Simulation summary

CsCl (space group F-43m) | DFT-PBEsol (remark: without LO-TO splitting) | top zone-centre optical mode: 112 1/cm; vs lab value: CsCl (Pm-3m): highest zone-centre phonon 101 cm⁻¹ (film, far-infrared transmission)